Formula  Symmetry  Case  experimental value  Functional  Remark  Result
Al$_3$InN$_4$  Cm  -  -  DFT (r2SCAN)  -  highest phonon frequency 851 cm-1; highest longitudinal phonon frequency at gamma 851 cm-1; mean phonon frequency 472 cm-1; Debye temperature of the mean phonon frequency 905 K; widest phonon gap 26 cm-1; zero point energy 87.8 meV/atom
YB4  P4/mbm  -  volume 10.16 Å³/atom (diffraction)  B3LYP  -  volume 10.2 Å³ per atom
BaCu$_2$GeS$_4$  I222  -  -  DFT (r2SCAN)  -  quadrupole coupling size (Cu) 52.1 MHz; highest NQR line (Cu) 26.1 MHz; field gradient Vzz (Ge) 0.46 ×10²¹ V/m²; field gradient's asymmetry (Ge) 0.27; quadrupole coupling size (Ge) 2.18 MHz; highest NQR line (Ge) 0.360 MHz
HfS$_2$Se$_2$Zr  Cm  atomically thin sheet, layer count 3  -  r2SCAN+D3(BJ)  -  cleavage energy 0.37 J/m²
Pb4Cd2S3Se3  C2/m  +1.5% uniaxial strain along [010]  -  DFT (PBEsol)  -  lowest optical phonon at the zone centre (negative if imaginary) -30.73 cm⁻¹
F$_9$In$_3$V$_2$  R$\bar{3}$c  -  -  r2SCAN with spin–orbit coupling  -  magnetic anisotropy constant -0.14 MJ/m³; magnetic anisotropy energy -0.11 meV per magnetic atom
MoTa$_2$W  P4mm  -  -  hybrid DFT (HSE06)  -  density of states within about 0.2 eV of the Fermi level 0.501 states/eV per atom; mean Fermi velocity 7.932 10⁵ m/s
Sr2Sn  Pnma  -  -  DFT (r2SCAN)  -  highest mode slope 6.5 cm-1/GPa; highest mode Gruneisen parameter 1.20; least Gruneisen parameter of modes from 50 cm-1 0.3; bulk modulus 26 GPa
C$_9$H$_{10}$N$_2$O$_4$S  P2$_1$  -  -  hybrid DFT (HSE06)  -  theoretical least direct gap 4.83 eV; theoretical band gap with spin-orbit coupling 4.63 eV
Be$_2$SSe  I$\bar{4}$2d  P$_\text{S}$  -  r2SCAN with HSE06 band edges  -  unpaired electrons (charge +1) 0.00; unpaired electrons (charge 0) 1; unpaired electrons (charge -1) 0.00
Ru$_7$W  P$\bar{6}$m2  -  -  the Boltzmann equation for a metal (r2SCAN, scaled by Ziman's formula, with PBEsol's spin-orbit correction)  -  phonon-limited resistivity at 77 K by Ziman's formula in r2SCAN, with any correction for spin-orbit coupling 1.70 μΩ cm
Ac$_2$CeTe$_6$Tl$_3$  C2/m  -  -  r2SCAN+rVV10  -  electrons per atom (filled shells, Tl 6s) 1.9; band centre from the valence band top (filled shells, Tl 6s) -4.84 eV; electrons per atom (filled shells, Tl 6p) 1.0; electrons per atom (filled shells, Ce 5d) 1.8; electrons per atom (filled shells, Ce 4f) 1.2; band centre from the valence band top (filled shells, Ce 4f) -0.13 eV
Al5PAsSb3  Imm2  (100) surface, 8.4 Å film  -  DFT (PBEsol)  -  surface electron affinity 4.30 eV
SrV2O6  C222  electrons  -  r2SCAN with spin–orbit coupling  -  Seebeck coefficient at 300 K (doping 1e+18 per cm³) -690 μV/K; Seebeck coefficient at 300 K (doping 1e+19 per cm³) -492 μV/K; Seebeck coefficient at 300 K (doping 1e+20 per cm³) -298 μV/K; Seebeck coefficient at 300 K (doping 1e+21 per cm³) -123 μV/K
AgCa$_2$Ga$_2$  C2/m  -  -  DFT (r2SCAN)  -  width of hyperbolic range 0.00 eV; mean interband ε2 from 800 to 2500 nm 32
cubic KBr(110)/cubic NaCl(100) interface  -  -  -  r2SCAN+rVV10  -  work of separation 0.260 J/m²; shortest distance across 2.92 Å; interface dipole -0.389 eV
IrScTi  -  (001) surface slab, ~8 Å thick, indexed on the ordered crystal's axes, outermost Sc replaced by Y  -  HSEsol  -  density of states within about 0.2 eV of the Fermi level 0.519 states/eV per atom; spin polarisation near the Fermi level 2.97 %; largest spin moment on one atom 0.581 μB
CaZr2TeO8  Cmmm  Zr on Ca's site, in the growth that favours it most  -  r2SCAN with HSE06 band edges  further charges may be stable  formation energy with Fermi level in mid gap 0.09 eV
Br$_6$Cs$_2$MnV  Fm$\bar{3}$m  -  -  r2SCAN+U+rVV10  -  magnetisation 0.31 T
GePt$_4$Si$_3$Y$_2$  P$\bar{4}$m2  -  -  DFT (r2SCAN)  -  elastic constant (C11) 230 GPa; elastic constant (C12) 98.1 GPa; elastic constant (C13) 147 GPa; elastic constant (C33) 231 GPa; elastic constant (C44) 63.5 GPa; elastic constant (C66) 15.0 GPa
Cl$_6$LiTiTl$_2$  C2/m  -  -  r2SCAN+U+rVV10  -  energy above hull 0.0 meV/atom; density 4.62 g/cm³; formation energy with spin-orbit coupling -1.626 eV/atom
Al$_2$Co$_2$NiPt  P4mm  -  -  hybrid DFT (HSE06)  doubtful: the cell isn't fully relaxed  theoretical band gap 0.00 eV
C10H8O5  P-1  -  -  hybrid DFT (HSE06)  -  theoretical least direct gap 4.00 eV; theoretical band gap with spin-orbit coupling 4.00 eV
MnO$_4$Ti  P2/c  -  -  DFT (LDA)  not the ground state  largest spin moment on one atom 2.607 μB